Measured properties

KF (Fm-3m, 8 atoms per cell, 298 K) | measured | volume of the unit cell 152.3 Å³, or 19.03 Å³ per atom
Ba4Ge20Au3 (Pm-3n, Z = 2, diffraction) | measured | volume of the unit cell 1259 Å³, or 23.32 Å³ per atom
Rb2MnCl4 (K2NiF4 type, I4/mmm, Z = 2, listed as low-temperature structure) | measured | volume of the unit cell 412.6 Å³, or 29.47 Å³ per atom
ZnTe (sphalerite, F-43m, 8 atoms per cell) | measured | volume of the unit cell 227.4 Å³, or 28.42 Å³ per atom
Li (bcc, Im-3m, 2 atoms per cell) | measured | volume of the unit cell 43.61 Å³, or 21.81 Å³ per atom
HfCuGeAs (P4/nmm, 8 atoms per cell, powder X-ray diffraction) | measured | volume of the unit cell 130.4 Å³, or 16.29 Å³ per atom
CH2ON (P21/c, Z = 8, 293 K, diffraction) | measured | volume of the unit cell 386.5 Å³, or 9.66 Å³ per atom
NaBeSi3HO8 (Pnma, Z = 8, diffraction) | measured | volume of the unit cell 1275 Å³, or 11.38 Å³ per atom
Ge (Ia-3, 16 atoms per cell) | measured | volume of the unit cell 333.1 Å³, or 20.82 Å³ per atom
HgCr2O4 (cubic F, Fd-3m, 56 atoms per cell) | measured | volume of the unit cell 647.2 Å³, or 11.56 Å³ per atom
NaNO3 (R-3c, hexagonal axes, 30 atoms per cell, 100 K, synchrotron X-ray diffraction) | measured | volume of the unit cell 368.4 Å³, or 12.28 Å³ per atom
Mn3Nb6O11 (P-3m1, Z = 1, single crystal, single-crystal X-ray diffraction) | measured | volume of the unit cell 244.2 Å³, or 12.21 Å³ per atom
TiBr4 (cubic, Pa-3, Z = 8, X-ray diffraction) | measured | volume of the unit cell 1427 Å³, or 35.67 Å³ per atom
Sr2NiWO6 (I4/m, 20 atoms per cell, diffraction) | measured | volume of the unit cell 244.4 Å³, or 12.22 Å³ per atom
YMn2Si2 (ThCr2Si2 type, I4/mmm, Z = 2, powder, 293 K, neutron diffraction) | measured | volume of the unit cell 163.4 Å³, or 16.34 Å³ per atom
SnS2 (P-3m1, 3 atoms per cell, single crystal, vapor transport, 750-700 C, X-ray diffraction) | measured | volume of the unit cell 68.16 Å³, or 22.72 Å³ per atom
K2Te (anti-fluorite, Fm-3m, Z = 4) | measured | volume of the unit cell 558.1 Å³, or 46.50 Å³ per atom
YB7Mo3 (Pnma, 44 atoms per cell, diffraction) | measured | volume of the unit cell 439.3 Å³, or 9.98 Å³ per atom
C10H9NO (P21, Z = 2, 293 K, diffraction) | measured | volume of the unit cell 423.2 Å³, or 10.08 Å³ per atom
CdH2SeO4 (Pnma, Z = 4, 293 K, diffraction) | measured | volume of the unit cell 392.5 Å³, or 12.27 Å³ per atom
YbS (Fm-3m, 8 atoms per cell, polycrystal, 300 K, X-ray diffraction) | measured | volume of the unit cell 185.1 Å³, or 23.14 Å³ per atom
Nb5Ga3 (I4/mcm, 32 atoms per cell, diffraction structure refinement) | measured | volume of the unit cell 536.9 Å³, or 16.78 Å³ per atom
V5S4 (I4/m, 18 atoms per cell, diffraction) | measured | volume of the unit cell 260.4 Å³, or 14.47 Å³ per atom
CuScS2 (trigonal, P3m1, Z = 1) | measured | volume of the unit cell 73.45 Å³, or 18.36 Å³ per atom
GdN (NaCl type, Fm-3m, 8 atoms per cell) | measured | volume of the unit cell 124.3 Å³, or 15.53 Å³ per atom
KCdCO3F (P-6m2, Z = 1, 293 K, diffraction) | measured | volume of the unit cell 101.1 Å³, or 14.44 Å³ per atom
CuAl11O17 (beta alumina, P63/mmc, 58 atoms per cell, ideal formula; beta alumina normally has excess cation) | measured | volume of the unit cell 612.7 Å³, or 10.56 Å³ per atom
PrP (NaCl type, Fm-3m, 8 atoms per cell, structure type probable) | measured | volume of the unit cell 201.2 Å³, or 25.15 Å³ per atom
CuS (covellite, P63/mmc, Z = 6) | measured | volume of the unit cell 203.5 Å³, or 16.96 Å³ per atom
KPrO2 (R-3m, hexagonal axes, Z = 3, diffraction) | measured | volume of the unit cell 214 Å³, or 17.83 Å³ per atom
ZnFe2O4 (Fd-3m, Z = 8, powder, 295 K, X-ray diffraction) | measured | volume of the unit cell 603.1 Å³, or 10.77 Å³ per atom
Dy3Cu4Sn4 (Immm, Z = 2, powder diffraction) | measured | volume of the unit cell 447.5 Å³, or 20.34 Å³ per atom